DFT results

When MoPt2-type CrNi2 in Immm is calculated with r²SCAN + spin-orbit coupling, the orbital magnetic moment of nickel with spins along the b axis is 0.010 Bohr magnetons and the orbital contribution to the Ni magnetic moment with spins oriented along the a axis is 0.007 Bohr magnetons.

We ran r²SCAN+rVV10 shifted to the HSE06 gap on monoclinic C₁₆H₁₂F₅NO₂ in P2₁, #4 and found that its lowest photon energy with direct absorption coefficient α_dir ≥ 1 μm⁻¹ is 3.84 eV, its calculated absorption onset relative to the band gap is 0.00 eV, its lowest photon energy with direct absorption coefficient α_dir ≥ 10 μm⁻¹ is 4.04 eV, its optical absorption coefficient for vertical transitions at a wavelength of 589 nm is 0.00 per μm and its photovoltaic efficiency limit of a 0.5 μm film from direct optical transitions is 0.2 %.

When SiAs in Fd-3m is calculated with HSE06 hybrid DFT, the calculated bandgap energy is 2.18 eV. As measured, SiAs (C2/m) has a band gap of 1.45 eV (powder, diffuse reflectance).

When hexagonal SrAg₆Ga₄ in P6̄m2, #187 is calculated with r2SCAN meta-GGA, the width of the energy range where the principal components of Re ε differ in sign is 0.00 eV and the average interband ε₂ between 800 and 2500 nm is 50.

When orthorhombic V₂MoO₈ in Cmm2, #35 is calculated with DFT (PBEsol), the mean atomic volume is 12.8 A^3/atom. Measurements on V2MoO8 (Cmm2) find a volume of 13.18 Å³/atom (diffraction).

We ran GW (G0W0@r²SCAN) on ottemannite ditin trisulfide and found that its calculated bandgap energy is 1.46 eV. In the lab, it shows a band gap of 1.1 eV (single crystal, XPS and inverse photoemission).

When monoclinic GaBAl₄N₆ in Cm, #8 is calculated with r²SCAN+D3(BJ)-ATM, the E_form is -1.30 eV atom⁻¹.

When rhombohedral Zr₂Au₂Zn₁₅ in R3̄m, #166 is calculated with r2SCAN meta-GGA, the E_form is -0.23 eV atom⁻¹.

We ran r²SCAN shifted to the HSE06 gap + spin-orbit coupling on orthorhombic Li₂(OH)I in Pnma, #62 and found that its lowest photon energy with direct absorption coefficient α_dir ≥ 1 μm⁻¹ is 5.24 eV, its calculated absorption onset relative to the band gap is 0.04 eV, its lowest photon energy with direct absorption coefficient α_dir ≥ 10 μm⁻¹ is 6.04 eV, its optical absorption coefficient for vertical transitions at a wavelength of 589 nm is 0.00 per μm and its photovoltaic efficiency limit of a 0.5 μm film from direct optical transitions is 0.0 %.

When electrons in ScF3 in Pm-3m is calculated with HSE06 + spin-orbit coupling, the thermopower S with 1e+18 carriers/cm³ at 300 K is -740 uV/K, the thermopower S with 1e+19 carriers/cm³ at 300 K is -541 uV/K, the thermopower S with 1e+20 carriers/cm³ at 300 K is -344 uV/K and the thermopower S with 1e+21 carriers/cm³ at 300 K is -156 uV/K.

We ran r2SCAN meta-GGA on Cs2Th(AsO4)2 in I41/amd and found that its E_form is -2.30 eV atom⁻¹.

We ran r²SCAN+rVV10 on a 1T-PdTe₂(0001)/trigonal La₂O₃(0001) junction and found that its closest atomic contact across the interface is 3.55 Å and its interface dipole (ID) is 0.138 eV.

We ran rVV10 on monoclinic C₃ClN in P2₁/m, #11 and found that its lowest optical phonon frequency at Γ (imaginary shown as negative) is 48.56 cm-1.

We ran r2SCAN meta-GGA on TiNbMo in P3m1 and found that its closest Nb–Mo contact distance is 2.72 Å and its closest Ti–Mo contact distance is 2.76 Å.

When tetragonal VWPt₁₄ in P4/mmm, #123 is calculated with r2SCAN meta-GGA, the E_form is -0.24 eV atom⁻¹.

When rhombohedral RbOsBr₆ in R3̄m, #166 is calculated with r²SCAN+rVV10, the antiferromagnetic-to-paramagnetic transition temperature is 113 K, the T_MF is 156 K, the Curie-Weiss temperature θ_CW is -156 K, the magnon bandwidth is 27 meV, the maximum magnon velocity v_max is 17 km s⁻¹ and the minimum magnon velocity v_min is 12 km s⁻¹.

We ran r2SCAN meta-GGA on orthorhombic ScTi₄ZnB₄N in Pmmm, #47 and found that its E_form is -1.05 eV atom⁻¹.

We ran r2SCAN meta-GGA on hexagonal Ti₄RhC₂Se in P6̄m2, #187 and found that its average interband ε₂ between 800 and 2500 nm is 39.

We ran r2SCAN meta-GGA on cubic La₂AgIn in Fm3̄m, #225 (remark: the magnetic order is undecided) and found that its highest magnetic moment on any atom is 0.08 Bohr magnetons, its saturation magnetization is 0.03 T, its unsigned degree of spin polarisation at E_F is 44 % and its min(E_non-FM) − E_FM is 2 meV per magnetic atom.

We ran r2SCAN meta-GGA on trigonal Eu₃ZnNb₂O₉ in P3̄m1, #164 and found that its mean atomic volume is 12.8 A^3/atom.

We ran r²SCAN, for the best-conducting or the mean polarisation on orthorhombic TaMn₂B₄ in Immm, #71 (remark: above a zero of ε1 at 0.94 eV that is too damped to count) and found that its lowest plasmon excitation energy (polarization-averaged or polarized along the best-conducting direction) is 23.91 eV.

We ran r2SCAN meta-GGA on trigonal Mn₂Co₃Al in P3̄m1, #164 and found that its E_form is -0.27 eV atom⁻¹.

We ran r2SCAN meta-GGA on orthorhombic MoPt₂GeSi₂ in Pmc2₁, #26 and found that its Im ε_inter at ħω = 3 eV is 16 and its Im ε_inter at ħω = 5 eV is 14.

When tetragonal Nb₇Ir in I4/mmm, #139 (constrained to the V₇Ir lattice) is calculated with PET-OMat-S (machine-learned potential), the lowest optical phonon frequency at Γ (imaginary shown as negative) is 180.2 cm-1.

When an antifluorite Na₂O(111)/cubic BAs(111)A junction, lattice match 3 is calculated with r²SCAN+rVV10, the ideal work of separation is 0.452 J/m2, the closest atomic contact across the interface is 2.91 Å and the interface dipole (ID) is -1.31 eV.

When tetragonal NiPd₆Zn in P4/mmm, #123 is calculated with r2SCAN meta-GGA, the number of electrons in occupied 3d states per Ni atom is 8.7, the centre of gravity of the occupied Ni 3d states with respect to the Fermi energy is -2.04 eV, the number of electrons in occupied 4d states per Pd atom is 9.4, the centre of gravity of the occupied Pd 4d states with respect to the Fermi energy is -2.77 eV, the number of electrons in occupied 3d states per Zn atom is 10 and the centre of gravity of the occupied Zn 3d states with respect to the Fermi energy is -7.06 eV.

We ran PET-OMat-S (machine-learned potential) on orthorhombic In₂Ga₂AsSb₃ in Pmm2, #25 and found that its lowest optical phonon frequency at Γ (imaginary shown as negative) is 37.18 cm-1, its orientation-averaged phonon thermal conductivity at 300 K is 8.527 W m-1 K-1 and its κ_l,avg (300 K, no isotope scattering) is 8.580 W m-1 K-1.

When monoclinic Sc₂SnS₄ in C2/m, #12 is calculated with r2SCAN meta-GGA, the m_e* is 0.43 m_e.

When tetragonal Y₂MgNi₂ in P4/mbm, #127 is calculated with r2SCAN meta-GGA, the wavelength of the reflectance dip is 510 nm and the dip reflectivity R_dip is 57 %.

When cubic NbIrSi in F4̄3m, #216 (constrained to the NbIrGe lattice) is calculated with PET-MAD-S 1.6 (machine-learned potential), the lowest optical phonon frequency at Γ (imaginary shown as negative) is 206.7 cm-1.

We ran r²SCAN+rVV10 with HSE06 band edges on the β-W(111)/rhombohedral Bi₂Se₃(0001) contact (remark: this method failed a lab check: a barrier's change between two metals on one substrate) and found that its hole injection barrier is 0.819 eV.

We ran r2SCAN meta-GGA on a neutral O vacancy in MgH6Cu3O6Cl2 in P-3m1 (36-atom cell) and found that its net spin magnetisation per cell is 4 Bohr magnetons and its largest atomic spin magnetic moment is 0.702 Bohr magnetons.